Simulation summary

r2SCAN predicts that monoclinic Ca2RuF8 in C2/m, no. 12 has a theoretical minimum direct energy gap of 1.05 eV.
r2SCAN predicts that the (210) facet of B20 RhSi (Si-terminated, with Si beneath) has an isotropic part of the surface stress tensor (positive for tension) of 1.9 N/m.
r2SCAN gives La3Pd4Ag2 in C2/m a second-order elastic constant C44 of 14.0 GPa, a second-order elastic constant C55 of 25.4 GPa, a second-order elastic constant C66 of 23.3 GPa, a second-order elastic constant C15 of -4.0 GPa, a second-order elastic constant C25 of -9.7 GPa and a second-order elastic constant C35 of 1.7 GPa.
r2SCAN predicts that tetragonal SrPtGe3 in I4mm, no. 107 (uniaxial [001] strain of +3.6%, laterally clamped) (remark: without LO-TO splitting) has a maximum zone-center phonon frequency (no LO-TO splitting) of 210 1/cm.
RS-DDH gives wolframite-type MgWO4 in P2/c, no. 13 (-1.5% [010] uniaxial strain) a theoretical energy band gap of 5.5 eV. Measurements on unstrained MgWO4 (wolframite, monoclinic, P2/c) find a band gap of 4.06 eV.
HSE06+SOC gives AlAs/Al0.75Ga0.25As on Al0.625Ga0.375As(001) a conduction band step from AlAs to Al0.75Ga0.25As of 0.142 eV, a valence band step from Al0.75Ga0.25As to AlAs of -0.151 eV, a theoretical band gap of AlAs of 1.985 eV and a theoretical band gap of Al0.75Ga0.25As of 1.975 eV.
r2SCAN predicts that cubic Ba2YRhO6 in Fm-3m, no. 225 has a Ba 5p orbital occupancy per atom of 5.9, a barycentre of the filled part of the Ba 5p band referenced to the Fermi energy of -11.53 eV, an Y 4d orbital occupancy per atom of 1.4, a barycentre of the filled part of the Y 4d band referenced to the Fermi energy of -3.36 eV, a Rh 4d orbital occupancy per atom of 6.6 and a barycentre of the filled part of the Rh 4d band referenced to the Fermi energy of -4.39 eV.
r2SCAN+U gives trigonal SrCeInBr6 in P-31c, no. 163 an electron density-of-states effective mass of 30 mₑ, an effective density of states in the conduction band at 300 K of 4.2e+21 per cm³, a separation between the lowest conduction band and the next one of the same spin of 0.00 eV, a separation between the spin-up and spin-down conduction band minima of 0.85 eV, a valence band DOS mass of 18 mₑ and an effective valence band density of states (300 K) of 1.9e+21 per cm³.
r2SCAN's bands fitted to HSE06's (with spin-orbit coupling) gives monoclinic Cu2AgSnP7 in P2_1/m, no. 11 (temperature: 600, bands: hse06, carriers: electrons, doping: 19) a bandgap of the input band structure (HSE06 with SOC) of 1.19 eV.
r2SCAN predicts that cubic Ca3Pt4Ga4 in I-43m, no. 217 has a formation enthalpy of -0.9 eV per atom.
r2SCAN+rVV10 gives SrBi2Te4 in R-3m a size of the Bi NMR quadrupolar coupling CQ of 38.0 MHz and a highest-frequency Bi NQR line of 6.34 MHz.
r2SCAN predicts that rhombohedral Mg4Zn2In in R-3m, no. 166 has a worst-axis ρ0λ of 11.6 ×10⁻¹⁶ Ω m².
r2SCAN gives tetragonal SrCu2Si2 in I4/mmm, no. 139 (remark: metallic, and in good metals electrons carry most of the heat) an electronic thermal conductivity from the Wiedemann–Franz law at 300 K of 73 W m-1 K-1, a bulk-to-shear modulus ratio of 1.49, a speed of sound (longitudinal) of 5.79 km s⁻¹, a transverse wave speed cT of 3.45 km s⁻¹, a Debye sound velocity vD of 3.81 km s⁻¹, a Debye temperature TD of 439 K and a minimum lattice thermal conductivity of 1.1 W m-1 K-1.
HSE06+SOC predicts that holes in ZnWO4 in P21/c has an absolute Seebeck coefficient S(T = 900 K) at doping level N = 1e+18 cm⁻³ of 655 μV K⁻¹, an absolute Seebeck coefficient S(T = 900 K) at doping level N = 1e+19 cm⁻³ of 458 μV K⁻¹, an absolute Seebeck coefficient S(T = 900 K) at doping level N = 1e+20 cm⁻³ of 271 μV K⁻¹ and an absolute Seebeck coefficient S(T = 900 K) at doping level N = 1e+21 cm⁻³ of 135 μV K⁻¹.
r2SCAN with HSE06 band edges gives Mg at the Cu position (MgCu) in orthorhombic SrCu2GeSe4 in Ama2, no. 40 (optimal growth conditions for forming the defect) a formation energy E_f of the defect with charge +1 for a Fermi level at the top of the valence band of 0.05 eV, a formation energy E_f of the defect with charge -1 for a Fermi level at the top of the valence band of 3.04 eV and a formation energy E_f of the defect with charge -2 for a Fermi level at the top of the valence band of 5.06 eV.
r2SCAN+U gives Ba3Np2VO9 in Cc an atomic volume of 15 Å³/atom.